Computed values

crystal; space group; case; functional; mean atomic volume [Å3/atom]; expt.
monoclinic GaSbSeTe2; Cm, monoclinic; -; rVV10; 31.4; -
B19 TiPt; Pmma; -; vdW-DF3-opt2; 15.3; TiPt (Pm-3m): volume = 16.26 Å³/atom (diffraction)
rhombohedral In2Au6Si; R-3m, rhombohedral; -; r²SCAN; 19.4; -
orthorhombic Bi2In2PdAg; F222, orthorhombic; -; PET-OMat-S (machine-learned potential); 24.3; -
tetragonal U2RaK2O7; I4/mmm, tetragonal; -; r2SCAN+U; 17.9; -
AgH3F6; P-1; -; r2SCAN+rVV10; 10.6; -
YZnGa3; I4mm; -; r²SCAN; 18.5; -
Sr2Ca3; Fdd2; -; r²SCAN; 48.5; -
monoclinic Al3GaPSb3; Cm, monoclinic; -; HSE12s; 26.8; -
tetragonal MgAgCsTe2; I-4m2, tetragonal; +1.5% axial strain in the [100] direction; r2SCAN+rVV10; 33.2; -
LiGaS2; I-42d; -; r2SCANh; 20.0; LiGaS2 (Pna21): volume = 19.90 Å³/atom (diffraction)
tetragonal CH3O7PrS; P4_3, tetragonal; -; r2SCAN+rVV10; 10.7; volume = 11.02 Å³/atom (296 K, diffraction)
rhombohedral Al5P3As2; R3m, rhombohedral; under biaxial strain of +2.4% in the (0001) plane; PET-OMat-S (machine-learned potential); 22.7; -
Pb4CdTe5; R-3m; -; GFN1-xTB (tight binding); 29.9; -
tetragonal TiCdNa2O4; I-4, tetragonal; -; r²SCAN; 15.0; -
cubic diamond (C); -; -; r²SCAN; 5.6; volume = 5.67 Å³/atom (303 K, diffraction)
orthorhombic CdSiPAs; I2_12_12_1, orthorhombic; -; r2SCAN+D3(BJ); 22.2; -
Sr2UPbO6; Fm-3m; -; GGA-PBEsol; 17.2; -
tetragonal PdIr4RhMn5; I4mm, tetragonal; -; r²SCAN; 13.7; -
orthorhombic ZnMg2Te3; Cmc2_1, orthorhombic; -; HSE; 32.2; -
monoclinic WBaAs3; C2/m, monoclinic; -; r²SCAN; 29.0; -
orthorhombic HfSeH2; Pmn2_1, orthorhombic; -2% axial strain in the [100] direction; r2SCAN+SOC; 11.8; -
orthorhombic FeTaB3; Cmcm, orthorhombic; -; r²SCAN; 8.8; -
orthorhombic GaAs; Cmc2_1, orthorhombic; -; optPBE-vdW; 24.1; GaAs (F-43m): volume = 22.59 Å³/atom (diffraction)